Task: estimate the r²SCAN result for fluorite-type RhH<sub>2</sub>.
Answer: E<sub>f</sub> 0.0 eV per atom

Task: estimate the learned potential, on a structure that it relaxed and DFT didn't result for a (10-10)-oriented surface of MgZn2-type GdRu<sub>2</sub>.
Answer: MLIP adsorption energy E<sub>ads</sub> of H at the MLIP-relaxed geometry -0.89 eV, MLIP adsorption energy of CH<sub>3</sub> (MLIP-relaxed structure) -0.12 eV and ΔE_H* − ΔE_CH<sub>3</sub>* (ML potential, structure optimized with the same potential) -0.77 eV

Task: estimate the PBE result for La1 Pd2 (P6/mmm).
Answer: average volume per atom 23 Å³/atom

Task: estimate the r²SCAN result for B4 Ca2 Rh5 (Fmmm).
Answer: calculated density 7.07 g/cm³, E<sub>hull</sub> (compound itself excluded from the hull) 4 meV/atom and D(E<sub>F</sub>) 0.38 per eV per atom

Task: estimate the revPBE result for cubic BAs (F-43m).
Answer: calculated bandgap 1.2 eV
When BAs (F-43m) is measured, the band gap is 1.82 eV (cubic (zinc blende), single crystal, 300 K, UV-visible absorption).

Task: estimate the PBEsol result for hexagonal La<sub>2</sub>O<sub>2</sub>S (remark: without LO-TO splitting).
Answer: highest Γ-point phonon frequency 404 cm^-1

Q: What does LDA give for Co1 Ni3 Si8 (Pmmm)?
A: The density of states N(E) averaged over approximately E<sub>F</sub> ± 0.4 eV is 0.207 states/eV per atom.

Q: What does LDA give for C2 Si1 Ti1 (P-4m2)?
A: The E<sub>f</sub> is -0.1 eV per atom.

Q: What does PBEsol give for a neutral Y self-interstitial (Y<sub>i</sub>) in Se1 Y1 (I4/mmm) (-2% biaxial strain in the (001) plane, 32-atom supercell)?
A: The density of states N(E) averaged over approximately E<sub>F</sub> ± 0.4 eV is 0.494 states/eV per atom.

Q: What does r²SCAN+rVV10 give for NaBe4P3 (Amm2)?
A: The net spin moment is 0.0 μ_B/atom.

Task: estimate the r²SCAN+U result for O6 Sr1 Th1 Ti2 (Pmc2<sub>1</sub>).
Answer: calculated bandgap 1.1 eV

Task: estimate the r²SCAN+rVV10 result for Na4 Sb3 Sn1 (Fmm2).
Answer: net spin moment 0.0 μ_B/atom

Task: estimate the r²SCAN result for Li1 O12 Rb3 Sb4 (P3).
Answer: E<sub>f</sub> -1.8 eV per atom

Q: What does r²SCAN give for Mg3 Rh1 Ru5 Sn3 (I-4m2)?
A: The E<sub>f</sub> is -0.2 eV per atom.

Task: estimate the r²SCAN result for Al1 B3 Mo1 (Cmcm).
Answer: E<sub>f</sub> -0.2 eV per atom

Q: What does PBE give for Li3EuAg2 (P6/mmm)?
A: The calculated density is 5.06 g/cm³, the E<sub>hull</sub> (compound itself excluded from the hull) is 9 meV/atom, the energy of cohesion is 2.18 eV per atom and the D(E<sub>F</sub>) is 0.56 per eV per atom.

Q: What does r²SCAN give for tolovkite (IrSbS) (P213)?
A: The high-frequency relative permittivity is 14.59, the wavenumber of the lowest optical phonon at the Γ point is 110 cm^-1, the top of the phonon spectrum at Γ with the LO–TO correction applied is 357 cm^-1 and the Pekar factor 1/ε<sub>∞</sub> − 1/ε_0 is 0.0155.

Task: estimate the r²SCAN result for Ba2 F10 Pb2 Zn1 (I4/mmm).
Answer: calculated density 6.55 g/cm³, E<sub>hull</sub> (compound itself excluded from the hull) 4 meV/atom and energy of cohesion 4.55 eV per atom

Q: What does mBJ+SOC give for ordered Ge<sub>0.5</sub>Si<sub>0.5</sub>C (P-4m2) (uniaxial [001] strain of -0.5%)?
A: The effective mass of electrons is 0.33 mₑ.

Task: estimate the PBEsol result for rock-salt ZrN (Fm-3m).
Answer: phonon contribution to the resistivity at T = 300 K along the best-conducting axis 11.10 μΩ-cm, maximum-to-minimum directional resistivity ratio 1.00, ρ<sub>ph</sub>(77 K) from Ziman's resistivity formula 0.92 μΩ-cm, phonon-limited (1/ρ)(dρ/dT) at T = 300 K 0.44 % per K, Drude scattering time τ at 300 K 5.5 fs and Drude plasma frequency ω<sub>p</sub> from PBEsol 8.92 eV
In the lab, ZrN (Fm-3m) shows a plasma energy of 8.08 eV (film, Drude-Lorentz fit to a published dielectric function).

Task: estimate the r²SCAN result for Co1 Li2 S2 (P-4m2).
Answer: average volume per atom 16 Å³/atom

Q: What does rev-vdW-DF2 give for Cl1 Zr1 (P-3m1)?
A: The calculated density is 4.79 g/cm³, the E<sub>hull</sub> (compound itself excluded from the hull) is 50 meV/atom and the D(E<sub>F</sub>) is 0.70 per eV per atom.

Q: What does r²SCAN+rVV10 give for Cs1 F3 O3 Os1 (R-3m)?
A: The net spin moment is 0.0 μ_B/atom.

Task: estimate the r²SCAN result for rock-salt HfC (Fm-3m).
Answer: density of states N(E) averaged over approximately E<sub>F</sub> ± 0.4 eV 0.128 states/eV per atom, intraband plasma frequency ω<sub>p</sub> (isotropic average) 3.675 eV and ρ<sub>0λ</sub> averaged over transport directions 27.95 10⁻¹⁶ Ω m²

Q: What does PBEsol give for Ga at the Al position (Ga<sub>Al</sub>) (3-fold site) in Al2 N1 P1 (P3m1) (substitution level 1/18) (remark: doubtful: it includes the strain energy of another functional's geometry)?
A: The ΔE<sub>sub</sub> is 1.2 eV.

Task: estimate the r²SCAN result for Cu4 Ru3 Sc4 Zn7 (P4/mmm).
Answer: calculated density 7.50 g/cm³, energy of cohesion 3.67 eV per atom and D(E<sub>F</sub>) 0.38 per eV per atom

Task: estimate the r²SCAN result for hexagonal InN (at a pressure of 1.5 GPa).
Answer: average volume per atom 15 Å³/atom
In experiments on InN (P63mc) at ambient pressure, the volume is 15.39 Å³/atom (diffraction).

Task: estimate the r²SCAN result for As1 Mg1 Na1 (F-43m).
Answer: calculated density 2.96 g/cm³ and energy of cohesion 2.59 eV per atom

Q: What does r²SCAN give for Ba2 Cu1 K1 O3 (P4/mmm) (non-spin-polarized)?
A: The calculated density is 4.97 g/cm³.

Task: estimate the r²SCAN+rVV10 result for Al2 B2 Na2 O7 (Cm).
Answer: E<sub>f</sub> -2.8 eV per atom

Task: estimate the r²SCAN result for Mo1 Nb1 Ru1 Ti1 (F-43m).
Answer: Debye temperature from elastic constants 431.0 K

Q: What does r²SCAN+U give for CdI2-type VCl<sub>2</sub> (P-3m1)?
A: The average volume per atom is 23 Å³/atom.